DFT results

Crystal & Symmetry & System & Functional & Result & expt. \\
\hline
SrFe₂O₄ (strontium iron oxide) & P2₁ & - & r²SCAN, quasi-harmonic to first order, at constant pressure, with the electrons' part, if any & constant-pressure heat capacity Cp at 300 K computed with the r2SCAN functional 139.3 J/(mol K) & - \\
CoNiGa₂ intermetallic & Cmcm & - & DFT (r2SCAN) & energy above the convex hull 35 meV per atom; energy of cohesion 4.04 eV per atom; Fermi-level density of states 0.24 per eV per atom; bare electronic specific heat coefficient γ 2.24 mJ/(mol K²); mass density 8.96 g/cc & - \\
CuNiFeF₆ (copper nickel iron fluoride) & P4₂nm & - & r²SCAN+U & lattice vibrational entropy at 50 K 13.5 J/(mol K); lattice vibrational entropy at 100 K 54.9 J/(mol K); lattice vibrational entropy at 200 K 145.8 J/(mol K); lattice vibrational entropy at 298 K 217.8 J/(mol K); lattice vibrational entropy at 600 K 362.7 J/(mol K); lattice vibrational entropy at 1000 K 474.3 J/(mol K) & - \\
Y5Cu4In & P4/mmm & - & DFT (r2SCAN) & energy above the convex hull 35 meV per atom; energy of cohesion 4.15 eV per atom; Fermi-level density of states 0.64 per eV per atom; bare electronic specific heat coefficient γ 15.0 mJ/(mol K²); mass density 6.16 g/cc & - \\
Pt₂GaSn intermetallic & P6̄m2 & - & DFT (r2SCAN) & energy above the convex hull 35 meV per atom; energy of cohesion 4.99 eV per atom; Fermi-level density of states 0.33 per eV per atom; bare electronic specific heat coefficient γ 3.16 mJ/(mol K²); mass density 12.84 g/cc; DFT+SOC formation energy -0.588 eV per atom & - \\
orthorhombic CaVO₃ & - & double counting: following, kelvin: 600 & PBEsol+DMFT at 600 K, paramagnetic & DMFT spectral gap in the paramagnetic state 0.0 eV; ratio of the DMFT effective mass to the band mass 2.00; coefficient of the T-linear electronic heat capacity per formula unit in DMFT 12.8 mJ/(mol K²); largest PM-state long-lived site magnetic moment along one axis calculated with DMFT 0.50 Bohr magnetons; maximum instantaneous local moment along a single axis (DMFT) 1.57 Bohr magnetons & CaVO3 (Pnma): Sommerfeld coefficient = 9.25 mJ/(mol K²) (below 20 K, by heat-pulse calorimetry, on a polycrystal) \\
Pd5P & C2/m & - & DFT (r2SCAN) & energy above the convex hull 26 meV per atom; energy of cohesion 4.33 eV per atom; Fermi-level density of states 0.46 per eV per atom; bare electronic specific heat coefficient γ 6.54 mJ/(mol K²); mass density 10.47 g/cc & - \\
CaGa₂As₂O₇ & R32 & - & DFT (r2SCAN) & CV at 50 K 49 J/(mol K); CV at 100 K 112 J/(mol K); CV at 200 K 186 J/(mol K); CV at 298 K 228 J/(mol K); CV at 600 K 276 J/(mol K); CV at 1000 K 290 J/(mol K) & - \\
ordered Hf₀.₅Ti₀.₅Au & C2/m & +3.6% strain along [100], no Poisson relaxation & PBEsol+DMFT & Sommerfeld coefficient 14.258 mJ/(mol K²) & - \\
K2TlTeS & P21/m & - & r²SCAN+rVV10 & energy above the convex hull 28 meV per atom; energy of cohesion 2.87 eV per atom; Fermi-level density of states 0.12 per eV per atom; bare electronic specific heat coefficient γ 1.40 mJ/(mol K²); mass density 4.44 g/cc; DFT+SOC formation energy -0.913 eV per atom & - \\
Sc₁₀Si₃As₃ & P6̄2m & - & DFT (r2SCAN) & energy above the convex hull 0.0 meV per atom; energy of cohesion 4.96 eV per atom; Fermi-level density of states 0.63 per eV per atom; bare electronic specific heat coefficient γ 23.7 mJ/(mol K²); mass density 4.04 g/cc & - \\
ZnMo2O7 & P1 & temperature: 300 & self-consistent phonons (a learned potential corrected by r²SCAN, on DFT's structure as the potential relaxed it when warm) & SCPH lattice vibrational free energy at 300 K (r2SCAN-corrected machine-learned force field) 43.6 meV per atom; vibrational entropy at 300 K from SCPH with an r2SCAN-corrected machine-learning potential 197 J/(mol K); lowest temperature of dynamical stability from SCPH with an r2SCAN-corrected MLIP 0.0 K; SCPH anharmonicity σ at T = 300 K excluding zero-point fluctuations (interatomic potential corrected to the r2SCAN level) 0.23 & - \\